Simulation summary

Task: estimate the r2SCAN result for calcium tellurate (CaTeO4) in Pbcn.
Answer: mean Ca on-site force constant 118 N/m, mean Te on-site force constant 763 N/m and mean O on-site force constant 237 N/m

Q: What does r²SCAN+rVV10 give for Y5CTe4 in I4?
A: The K_0 is 63 GPa.

When BaCoF4 (Cmc21) is measured, the volume is 15.02 Å³/atom (diffraction).
Task: estimate the revPBE+D3 result for BaCoF4 in Cmc21.
Answer: mean atomic volume 15.6 Å³ per atom

Q: What does PET-OMat-S (machine-learned potential) give for indium monobismuthide (InBi) in P4/nmm?
A: The lowest ω_opt(Γ) (< 0 if imaginary) is 31.34 cm-1.

Q: What does r2SCAN give for Rh4Co in I4/m?
A: The magnetic moment per atom is 0.71 Bohr magnetons per atom.

Q: What does PBEsol+DMFT give for MnFePtCo in Imm2?
A: The largest long-lived d-shell local moment in the paramagnetic state is 2.640 μ_B and the largest instantaneous d-electron local moment is 3.110 μ_B.

Task: estimate the r2SCAN result for Co4Mo3 in I4/mmm.
Answer: mean atomic volume 12.5 Å³ per atom

Task: estimate the r2SCAN result for Li5BiO5 in C2/m.
Answer: formation energy -1.83 eV atom⁻¹

Task: estimate the HSE06+SOC result for Mg2Mo3O8 in P63mc.
Answer: undoped a-axis Seebeck coefficient at 900 K -270 uV/K and undoped c-axis Seebeck coefficient at 900 K -153 uV/K

Q: What does r2SCAN give for Al2Hf5N3 in R-3m?
A: The density ρ is 11.11 g/cm3, the formation energy with respect to competing phases is 33 meV atom⁻¹, the E_coh per atom is 6.71 eV atom⁻¹ and the density of states at the Fermi energy is 0.34 per eV per atom.

Q: What does r2SCAN give for Sc17IrMo3O36 in P1?
A: The maximum on-site magnetic moment is 0.54 μ_B and the magnetization is 0.04 T.

Q: What does r2SCAN give for RbCoVSe3 in P21/m?
A: The average spin moment per Co atom including induced moments is 2.36 μ_B and the average spin moment per V atom including induced moments is 1.74 μ_B.

Q: What does r²SCAN+rVV10 give for barium trisulfide (BaS3) in P-421m?
A: The vib. free energy (50 K) is 35 meV atom⁻¹, the vib. free energy (100 K) is 31 meV atom⁻¹, the vib. free energy (200 K) is 12 meV atom⁻¹, the vib. free energy (298 K) is -18 meV atom⁻¹, the vib. free energy (600 K) is -150 meV atom⁻¹ and the vib. free energy (1000 K) is -384 meV atom⁻¹.

Q: What does r²SCAN+rVV10 give for YCF7 in P-3?
A: The magnetic moment per atom is 0.00 Bohr magnetons per atom.

Task: estimate the r²SCAN+SOC result for Zr2CrPd in P4/mmm.
Answer: total spin magnetisation (μ₀M_spin) 0.21 T

Task: estimate the r2SCAN result for neutral V_{Pd} in Pd2Zn in Pnma (4c site (0.04, 0.25, 0.22), under Pd-rich conditions).
Answer: E_f 1.28 eV

Q: What does r2SCAN give for YbPdZn in Pnma?
A: The elastic constant C11 is 116 GPa, the elastic constant C12 is 60.5 GPa, the elastic constant C13 is 54.0 GPa, the elastic constant C22 is 106 GPa, the elastic constant C23 is 92.5 GPa and the elastic constant C33 is 122 GPa.

Q: What does r2SCAN give for CaMgAu4Zn2 in R-3m?
A: The rigidity modulus is 22.2 GPa, the Young's modulus (Y) is 60.4 GPa, the Poisson ratio is 0.36, the density ρ is 10.9 g/cm3, the hydrostatic bulk modulus is 63.9 GPa and the universal anisotropy index A^U is 3.5.

Q: What does r²SCAN+U+rVV10 give for Cs2LiMnCl6 in C2/m?
A: The separation of the two highest valence bands in the VBM spin channel is 0.65 eV and the depth of the opposite-spin valence-band top below the VBM is 0.66 eV.

Task: estimate the rVV10+SOC result for vanadium(IV) telluride (VTe2) in P63mc.
Answer: magnetic moment per atom 0.39 Bohr magnetons per atom

Q: What does r2SCAN give for ordered PbGe0.5Si0.5P2 in I-4?
A: The formation energy is 0.00 eV atom⁻¹.

Task: estimate the r2SCAN result for BaMg2IrGe in P4/mmm.
Answer: real part of the dielectric function at 633 nm 9.7 and ε_2 at 633 nm 13

Task: estimate the r2SCAN result for ZrCu2 in P6/mmm.
Answer: ρλ product along the least favorable axis 15.1 ×10⁻¹⁶ Ω m²

Task: estimate the r²SCAN+SOC result for GdInTeSe in R3m.
Answer: orbital magnetic moment of gadolinium with spins along the b axis 0.020 μ_B